Within DFT-r2SCAN, CsLiS3Zr in Cmcm is found to have a formation energy of -1.74 eV/atom.
Within MACE-MPA-0 (machine-learned potential), CN2Nb2W in P-6m2 is found to have a formation energy of -0.53 eV/atom.
Within DFT-r2SCAN, LiN in P4/mbm is found to have a formation energy of -0.38 eV/atom.
Within DFT-r2SCAN, potassium cyanamide in P63mc is found to have a formation energy of -0.52 eV/atom.
RhZn2 in P4/mmm was studied in DFT-r2SCAN, where its formation energy equals -0.35 eV/atom.
CoWI5 in C2/m was studied in r²SCAN+U+rVV10, where its formation energy equals -0.22 eV/atom.
Within DFT-PBEsol, ScNi3Ru3P4 in Pm is found to have a formation energy of -0.79 eV/atom.
scandium antimonide in P63/mmc was studied in DFT-r2SCAN, where its formation energy equals -1.12 eV/atom. In the lab, ScSb (Fm-3m) shows a formation enthalpy of -224 kJ/mol (298 K, direct synthesis calorimetry).
HfRh3 in Pm-3m (no spin) was studied in DFT-r2SCAN, where its formation energy equals -0.78 eV/atom.
Within r²SCAN+U, Bi4CuCoO8 in P-1 is found to have a formation energy of -1.23 eV/atom.
NbSn4 in P4/mmm was studied in DFT-r2SCAN, where its formation energy equals 0.00 eV/atom.
Within DFT (LDA), CdPb2Te3 in P-3m1 is found to have a formation energy of -0.31 eV/atom.